{"formula": "YGa2", "sg": "P6/mmm", "xc": "PBE", "remark": "doubtful: it includes the strain energy of another functional's geometry", "formation energy [eV/atom]": -0.66, "expt.": "formation enthalpy = -204.3 kJ/mol (powder, high-temperature direct synthesis calorimetry)"}
{"formula": "BaCuInSe3", "sg": "Cmcm", "xc": "r2SCAN", "formation energy [eV/atom]": -1.12}
{"formula": "CaCuN", "sg": "P4/nmm", "case": "no spin", "xc": "r2SCANh", "formation energy [eV/atom]": -0.17}
{"formula": "CaSn2", "sg": "P-3m1", "xc": "r2SCAN", "formation energy [eV/atom]": -0.49}
{"formula": "Sb2TlZn2", "sg": "I4cm", "xc": "r2SCAN", "formation energy [eV/atom]": -0.04}
{"formula": "K3O7Si2Y", "sg": "P63/mmc", "xc": "r2SCAN", "formation energy [eV/atom]": -2.94}
{"formula": "BaCr2As2", "sg": "I4/mmm", "xc": "PBE", "formation energy [eV/atom]": -0.52}
{"formula": "Cl2Co3O10Se4", "sg": "C2/m", "xc": "r2SCAN+U", "formation energy [eV/atom]": -1.03}